Q: What does r2SCAN+U give for Mn3O4F2 [P-1]?
A: The magnetization M is 1.2 μB per atom.

Q: What does r2SCAN+rVV10 give for Rb2CeNpS6 [Fm-3m]?
A: The magnetization M is 0.0 μB per atom.

Q: What does PBE0 give for CuAs2O4 [P4_2/mbc]?
A: The magnetization M is 0.1 μB per atom.
As measured, it has a net moment of 0.15 μB/atom (at 1.85 K, by SQUID magnetometry, on randomly oriented crystals).

Task: estimate the HSE06 result for a Co2AgCu(11-20) slab [R-3m] (5.2 Å slab).
Answer: magnetization M 1.0 μB per atom

Task: estimate the HSE06 result for CoRu5Sn6 [C2/m] (+2.4% biaxial strain parallel to (001), zero out-of-plane strain) (remark: doubtful: the cell isn't fully relaxed).
Answer: magnetization M 0.4 μB per atom

Q: What does r2SCAN give for Co2TiIn [Fm-3m]?
A: The magnetization M is 0.0 μB per atom.

Task: estimate the r2SCAN result for HfZrO4 [P-1].
Answer: magnetization M 0.0 μB per atom

Task: estimate the r2SCAN+rVV10 result for CsKFeGeTe4 [I222].
Answer: magnetization M 0.5 μB per atom

Q: What does r2SCAN give for ScNiRhAu [Pmmm]?
A: The magnetization M is 0.1 μB per atom.

Q: What does r2SCAN give for Sc3NbCo4 [I4/mmm]?
A: The magnetization M is 0.3 μB per atom.

Task: estimate the r2SCAN result for Ta3CrB8 [P6/mmm].
Answer: magnetization M 0.0 μB per atom

Q: What does PBEsol give for Sr4MnPdO6 [C2/m]?
A: The magnetization M is 0.3 μB per atom.

Task: estimate the r2SCAN result for Sc3As2 [P4/m].
Answer: magnetization M 0.2 μB per atom

Task: estimate the r2SCAN result for Sr6AlRu2O12 [C2/m].
Answer: magnetization M 0.0 μB per atom

Q: What does MN15-L give for VPt3 [Pm-3m] (+2% uniaxial strain along [111], other dimensions held) (remark: doubtful)?
A: The magnetization M is 0.4 μB per atom.
Experiment gives unstrained VPt3 (Pm-3m) a saturation moment per atom of 0.025 μB (4.2 K, high-field magnetization to 150 kOe).

Task: estimate the HSE12s result for Sr2FeWO6 [Fm-3m] (collinear AFM, moments changing sign from one (001) plane to the next).
Answer: magnetization M 0.0 μB per atom

Task: estimate the r2SCAN result for Nb3Fe [C2/m].
Answer: magnetization M 0.3 μB per atom

Task: estimate the PBEsol result for paramontroseite VO2 (+5.4% [001]/[100] shear strain).
Answer: magnetization M 0.3 μB per atom

Q: What does r2SCAN give for MnRh5Ir2 [I4/mmm]?
A: The magnetization M is 0.4 μB per atom.

Task: estimate the HSE06 result for FeCoPd6 [P4/mmm] (biaxial ε∥ = -0.75%, (001) plane).
Answer: magnetization M 1.0 μB per atom

Task: estimate the AM05 result for ReFe2Ni [P4/mmm] (at 2.5 GPa) (remark: doubtful: it relaxed to a cell whose proportions differ from the given one's by over 8%).
Answer: magnetization M 0.3 μB per atom

Task: estimate the r2SCAN result for In2Si2O7 [C2/m].
Answer: magnetization M 0.0 μB per atom

Q: What does r2SCAN give for NpCuSbO [P4/nmm] (+5.4% shear strain between [110] and [001])?
A: The magnetization M is 0.8 μB per atom.

Q: What does r2SCAN+rVV10 give for C14H14N8NiO2 [P2_1/c]?
A: The magnetization M is 0.1 μB per atom.